Calculated properties

Q: What does r²SCAN give for Sc3Ag4Ge4 (Immm)?
A: The plasma frequency ωp is 2.86 eV, the rms band velocity at the Fermi level is 4.60 ×10⁵ m/s, the ρλ is 30.9 ×10⁻¹⁶ Ω m², the ωp,min is 1.99 eV, the highest plasma frequency ωp in any direction is 3.54 eV and the resistivity–mean free path product along the best axis is 22.5 ×10⁻¹⁶ Ω m².

Experiment gives Li2B4O7 (I41cd) a volume of 8.85 Å³/atom (diffraction).
Task: estimate the r²SCAN result for Li2B4O7 (I4_1cd).
Answer: mean atomic volume 9 Å³/atom

Task: estimate the r²SCAN+SOC result for Fe3MoHf2 (R-3m).
Answer: orbital moment μL of Fe for spins parallel to the a axis 0.043 Bohr magnetons

Q: What does r²SCAN+rVV10 give for ZnMnCr4Te8 (F-43m)?
A: The 3d orbital population per Zn atom (occupied states) is 10, the occupied Zn 3d band center relative to the valence band maximum is -7.74 eV, the 3d orbital population per Mn atom (occupied states) is 5.4, the occupied Mn 3d band center relative to the valence band maximum is -3.99 eV, the 3d orbital population per Cr atom (occupied states) is 4.8 and the occupied Cr 3d band center relative to the valence band maximum is -2.63 eV.

Q: What does r²SCAN+U give for CoZnF6 (R-3)?
A: The mean atomic volume is 11 Å³/atom.

Q: What does r²SCAN give for GaSc2Te (Cmcm)?
A: The average QTAIM charge of Sc is 1.49 e, the average QTAIM charge of Ga is -1.58 e and the average QTAIM charge of Te is -1.41 e.

Q: What does r²SCAN give for V3LaBa2O11 (P2_1/c)?
A: The 5p orbital population per Ba atom (occupied states) is 6.0, the occupied Ba 5p band center relative to the valence band maximum is -9.90 eV, the 5d orbital population per La atom (occupied states) is 1.1, the occupied La 5d band center relative to the valence band maximum is -2.39 eV, the 4f orbital population per La atom (occupied states) is 0.2 and the occupied La 4f band center relative to the valence band maximum is -1.42 eV.

Task: estimate the HSE result for MnPS3 (R-3).
Answer: theoretical monolayer band gap 3.12 eV

Task: estimate the r²SCAN result for Fe2B7 (Pbam).
Answer: spin-spiral stabilization energy relative to the most stable collinear configuration 0.0 meV per magnetic atom, departure from collinearity between the closest mutually rotated neighbouring moments in the spiral 0.00 degrees and magnitude of the spin-spiral wave vector q 0 ° per nm

Task: estimate the r²SCAN+rVV10 result for Sn2BiCsBr8 (P-1).
Answer: E_above_hull 73 meV atom⁻¹, cohesive energy 2.83 eV/atom, density ρ 4.62 g cm⁻³ and formation enthalpy with spin-orbit coupling -0.953 eV/atom

Task: estimate the r²SCAN result for SnIn3RhBa (Pmma).
Answer: density of states at the Fermi level with spin-orbit coupling 0.31 per eV per atom

Task: estimate the r²SCAN result for Cu5IrSc6 (Cmmm).
Answer: average atomic basin volume of scandium from Bader analysis 11.2 Å3, average atomic basin volume of iridium from Bader analysis 28.4 Å3 and average atomic basin volume of copper from Bader analysis 21.5 Å3

Task: estimate the r²SCAN+rVV10 result for amorphous Si47Al29Li17Ba7 oxide (remark: a learned potential made the glass).
Answer: mean Born effective charge of aluminum 2.69 e, mean Born effective charge of barium 2.59 e, mean Born effective charge of lithium 1.07 e, mean Born effective charge of oxygen -1.70 e and mean Born effective charge of silicon 3.11 e

Task: estimate the HSE06+SOC result for the In0.4375Al0.5625As0.5625P0.4375/InP heterojunction on a (001) GaP0.4375Sb0.5625 substrate.
Answer: VBM of In0.4375Al0.5625As0.5625P0.4375 relative to InP -0.045 eV and theoretical energy gap of InP 1.403 eV

Q: What does r²SCAN give for Ba3V2O3S4 (P63)?
A: The mean on-site force constant Φii of Ba is 78 N/m, the mean on-site force constant Φii of V is 435 N/m, the mean on-site force constant Φii of O is 223 N/m and the mean on-site force constant Φii of S is 101 N/m.

Q: What does r²SCAN give for IrCuCa2O6 (P-1)?
A: The modulus of rigidity (G) is 46.0 GPa, the Young's modulus is 123 GPa, the Poisson ratio (ν) is 0.33, the density ρ is 6.17 g cm⁻³, the modulus of hydrostatic compression is 109 GPa and the universal elastic anisotropy index is 2.0.

Task: estimate the r²SCAN result for NbHf2C3 (Pnma).
Answer: orbital-resolved DOS at EF for Hf 5d (eV⁻¹ per Hf atom) 0.18, orbital-resolved DOS at EF for Nb 4d (eV⁻¹ per Nb atom) 0.50 and orbital-resolved DOS at EF for C 2p (eV⁻¹ per C atom) 0.17

Q: What does PET-OMat-S (machine-learned potential) give for TiB12 (Fm-3m)?
A: The compression modulus is 213 GPa.

Q: What does HSE06@PBE give for La2Y3LuO9 (P3m1)?
A: The theoretical energy gap is 5.8 eV.

Q: What does r²SCAN give for Sr3BCNCl2 (Pnma) (at 600 kelvin)?
A: The a-axis lattice thermal conductivity is 0.51 W/(m K), the κL,b is 1.4 W/(m K) and the lattice part of the thermal conductivity along c is 0.77 W/(m K).

Task: estimate the DD-RSH-CAM result for MgLiNaSe2 (P3m1) (in the NaLiMgS2 lattice).
Answer: theoretical minimum direct band gap 4.288 eV

As measured, SnO2 (P42/mnm) has a volume of 11.92 Å³/atom (diffraction).
Task: estimate the PBEsol+D3(BJ)-ATM+SOC result for rutile SnO2.
Answer: mean atomic volume 12 Å³/atom

Q: What does r²SCAN+U give for MoInZnO4 (Imma)?
A: The total magnetic moment per atom is 0.0 μB/atom.

Q: What does r²SCAN+U give for MnNiMg14O16 (P4/mmm)?
A: The mean atomic volume is 9 Å³/atom.

Q: What does r²SCAN give for BiPt4La (F-43m)?
A: The orbital-resolved DOS at EF for La 5d (eV⁻¹ per La atom) is 0.25, the orbital-resolved DOS at EF for La 4f (eV⁻¹ per La atom) is 0.047, the orbital-resolved DOS at EF for Pt 5d (eV⁻¹ per Pt atom) is 0.30, the orbital-resolved DOS at EF for Bi 6s (eV⁻¹ per Bi atom) is 0.022 and the orbital-resolved DOS at EF for Bi 6p (eV⁻¹ per Bi atom) is 0.51.

Task: estimate the r²SCAN with HSE06 band edges result for the point defect N_i in Zn2MgN2 (P-3m1) (μi fixed by the host's decomposition phases).
Answer: formation energy in the 0 charge state with the Fermi level at the valence band maximum 2.84 eV and formation energy in the -1 charge state with the Fermi level at the valence band maximum 4.35 eV

Q: What does r²SCAN give for Zn5S2SeTe2 (R3m)?
A: The lowest zone-center optical phonon frequency (negative if imaginary) is 34.84 cm^-1.

Task: estimate the r²SCAN+rVV10 result for La5NaSe8 (I-4).
Answer: Vzz at the Na nucleus 0.55 ×10²¹ V/m², η of the EFG at Na 0.00, size of the Na NMR quadrupolar coupling CQ 1.40 MHz and Na NQR frequency ν_NQR (highest line) 0.698 MHz

Measurements on CaCO3 (R-3c) find a formation enthalpy of -1206.9 kJ/mol (calcite, 298 K).
Task: estimate the r²SCAN0 result for calcite CaCO3 (R-3c).
Answer: ΔHf -2.5 eV/atom

Q: What does HSE06 with r²SCAN's spin-orbit shift give for 1L-MoTeS/1L-HfSe2?
A: The theoretical energy gap of HfSe2 is 1.132 eV and the theoretical energy gap of MoTeS is 1.490 eV.

Q: What does r²SCAN+rVV10 with HSE06 band edges give for TiO2(110) [P4_2/mnm]/cubic CuI(110)?
A: The VBM of TiO2 relative to CuI is -2.34 eV and the CBM of TiO2 relative to CuI is -1.52 eV.

Task: estimate the HSE result for VS2 (P-6m2).
Answer: theoretical energy gap 0.9 eV